formula, source, cell volume V
"PtS2 (CdI2 type, P-3m1, 3 atoms per cell)", experimental, "54.7 Å³, or 18.23 Å³ per atom"
"AgH4C2S2N3 (P21/c, 48 atoms per cell, 100 K, diffraction)", experimental, "619.9 Å³, or 12.92 Å³ per atom"
"OsO2 (C4 (rutile) type, P42/mnm, 6 atoms per cell)", experimental, "65.38 Å³, or 10.90 Å³ per atom"
"ZnP2H2O6 (R-3, hexagonal axes, Z = 18, diffraction)", experimental, "3003 Å³, or 15.17 Å³ per atom"
"Gd2Au5F21 (P41212, 112 atoms per cell, diffraction)", experimental, "1709 Å³, or 15.26 Å³ per atom"
"YbPdSb (F-43m, Z = 4, X-ray diffraction)", experimental, "269.1 Å³, or 22.42 Å³ per atom"
"NiP3 (NiP3 type, Im-3, 32 atoms per cell, annealed at 700 C, with NiP2, XRD)", experimental, "478.4 Å³, or 14.95 Å³ per atom"
"H19C6N7O4 (P-1, 72 atoms per cell, 150 K, diffraction)", experimental, "689.7 Å³, or 9.58 Å³ per atom"